{"formula": "zinc-blende ZnO", "case": "substitutional Al on the Zn site (Al_Zn), 1 in every 16 substituted", "xc": "PBE", "length of lattice vector a [Å]": 4.624, "average bond length at the dopant site (4 nearest neighbors) [Å]": 1.812, "relative change in volume per atom [%]": -0.324}
{"formula": "Na3As-type trilithium phosphide", "xc": "PBEsol", "length of lattice vector a [Å]": 4.201, "lattice parameter c [Å]": 7.505, "volumetric mass density [g/cm^3]": 1.500, "average nearest-neighbor distance ⟨d_NN⟩ [Å]": 2.458, "measured": "a = 4.26, c = 7.58 Å (Na3As type), density = 1.43 g/cm³ (hexagonal)"}
{"formula": "c-boron monophosphide", "xc": "PBEsol", "length of lattice vector a [Å]": 4.518, "volumetric mass density [g/cm^3]": 3.010, "average nearest-neighbor distance ⟨d_NN⟩ [Å]": 1.956, "min. P–1NN distance [Å]": 1.956, "largest P–ligand distance in the first coordination shell [Å]": 1.956, "measured": "a = 4.538 Å (zincblende, 298 K), density = 2.94 g/cm³ (zincblende)"}
{"formula": "zinc-blende indium(III) phosphide", "case": "6 GPa", "xc": "PBEsol", "length of lattice vector a [Å]": 5.733, "volumetric mass density [g/cm^3]": 5.140, "average nearest-neighbor distance ⟨d_NN⟩ [Å]": 2.482, "min. In–1NN distance [Å]": 2.482, "largest In–ligand distance in the first coordination shell [Å]": 2.482, "relative volume change [%]": -7.279, "measured": "InP (F-43m) at ambient pressure: density = 4.79 g/cm³ (300 K); InP (cubic, F-43m) at ambient pressure: a = 5.869 Å"}
{"formula": "Cd₃ZnS₄", "sg": "P3m1, trigonal", "xc": "PBEsol", "length of lattice vector a [Å]": 4.031, "lattice parameter c [Å]": 13.29}
{"formula": "niobium(II) oxide", "sg": "Pm3̄m, cubic", "xc": "PBEsol", "length of lattice vector a [Å]": 4.188, "volumetric mass density [g/cm^3]": 7.384, "average nearest-neighbor distance ⟨d_NN⟩ [Å]": 2.094, "min. O–1NN distance [Å]": 2.094, "largest O–ligand distance in the first coordination shell [Å]": 2.094, "measured": "a = 4.211 Å (cubic), density = 7.3 g/cm³ (cubic, theoretical density)"}
{"formula": "SiGe", "sg": "P-3m1", "case": "+2% biaxial strain in the (0001) plane", "xc": "r2SCAN", "length of lattice vector a [Å]": 3.985, "lattice parameter c [Å]": 6.427, "volumetric mass density [g/cm^3]": 3.784, "average nearest-neighbor distance ⟨d_NN⟩ [Å]": 2.418, "min. Si–1NN distance [Å]": 2.415, "largest Si–ligand distance in the first coordination shell [Å]": 2.420}
{"formula": "Mg₂Cd₂Zn₃O₇", "sg": "R3m, rhombohedral", "case": "(0001)-plane biaxial strain: -2.4%", "xc": "PBE", "length of lattice vector a [Å]": 3.268, "lattice parameter c [Å]": 59.70, "volumetric mass density [g/cm^3]": 5.247, "average nearest-neighbor distance ⟨d_NN⟩ [Å]": 2.006, "min. Zn–1NN distance [Å]": 1.958, "largest Zn–ligand distance in the first coordination shell [Å]": 2.019}
{"formula": "B1 strontium sulphide", "case": "3 GPa", "xc": "PBEsol", "length of lattice vector a [Å]": 5.877, "volumetric mass density [g/cm^3]": 3.917, "average nearest-neighbor distance ⟨d_NN⟩ [Å]": 2.938, "min. Sr–1NN distance [Å]": 2.938, "largest Sr–ligand distance in the first coordination shell [Å]": 2.938, "relative volume change [%]": -4.916, "measured": "SrS (Fm-3m) at ambient pressure: a = 6.02 Å (298 K); SrS (NaCl type, Fm-3m) at ambient pressure: density = 3.7 g/cm³"}
{"formula": "Ru₂CoNiAl₄", "sg": "Cmmm, orthorhombic", "case": "substitutional Ir on the Ru site (Ir_Ru), x_Ir = 25%", "xc": "r2SCAN", "length of lattice vector a [Å]": 5.913, "cell parameter along the b axis [Å]": 11.46, "lattice parameter c [Å]": 2.948, "average bond length at the dopant site (14 nearest neighbors) [Å]": 2.713, "relative change in volume per atom [%]": 0.153}
{"formula": "GaBP₂", "sg": "P3m1, trigonal", "case": "(0001)-plane biaxial strain: +2%", "xc": "PBEsol", "length of lattice vector a [Å]": 3.557, "lattice parameter c [Å]": 5.876, "volumetric mass density [g/cm^3]": 3.675, "average nearest-neighbor distance ⟨d_NN⟩ [Å]": 2.090, "min. P–1NN distance [Å]": 1.976, "largest P–ligand distance in the first coordination shell [Å]": 2.338}
{"formula": "tin(IV) selenide", "case": "isolated sheet", "xc": "PBE", "length of lattice vector a [Å]": 3.862, "thickness excluding van der Waals radii [Å]": 3.188}
{"formula": "AlB2-type niobium diboride", "case": "-0.5% axial strain in the [0001] direction", "xc": "PBEsol", "length of lattice vector a [Å]": 3.099, "lattice parameter c [Å]": 3.275, "volumetric mass density [g/cm^3]": 6.984, "average nearest-neighbor distance ⟨d_NN⟩ [Å]": 2.001, "min. Nb–1NN distance [Å]": 2.425, "largest Nb–ligand distance in the first coordination shell [Å]": 2.425, "measured": "unstrained NbB2 (hexagonal, P6/mmm): a = 3.086 Å, density = 7000 kg/m³"}
{"formula": "anatase TiO2", "sg": "I41/amd", "case": "at 5 GPa", "xc": "PBEsol", "length of lattice vector a [Å]": 3.760, "lattice parameter c [Å]": 9.375, "volumetric mass density [g/cm^3]": 4.003, "average nearest-neighbor distance ⟨d_NN⟩ [Å]": 1.917, "min. O–1NN distance [Å]": 1.917, "largest O–ligand distance in the first coordination shell [Å]": 1.969, "measured": "TiO2 (anatase, I41/amd) at ambient pressure: a = 3.782, c = 9.502 Å, density = 3.9 g/cm³"}
{"formula": "B2 ruthenium monoaluminide", "case": "(111)-plane biaxial strain: -0.75%", "xc": "PBEsol", "length of lattice vector a [Å]": 2.966, "volumetric mass density [g/cm^3]": 8.152, "average nearest-neighbor distance ⟨d_NN⟩ [Å]": 2.561, "min. Al–1NN distance [Å]": 2.561, "largest Al–ligand distance in the first coordination shell [Å]": 2.590, "out-of-plane strain normal to (111) [%]": 0.500, "measured": "unstrained RuAl (Pm-3m): a = 2.992 Å (diffraction); unstrained RuAl (B2, Pm-3m): density = 7.95 g/cm³"}
{"formula": "chromium metal", "sg": "Im3̄m, cubic", "xc": "PBEsol", "remark": "doubtful", "length of lattice vector a [Å]": 2.814, "volumetric mass density [g/cm^3]": 7.748, "average nearest-neighbor distance ⟨d_NN⟩ [Å]": 2.437, "avg. distance from Cr to its 8 NNs [Å]": 2.437, "measured": "a = 2.89 Å (bcc), density = 7.19 g/cm³ (wrought metal)"}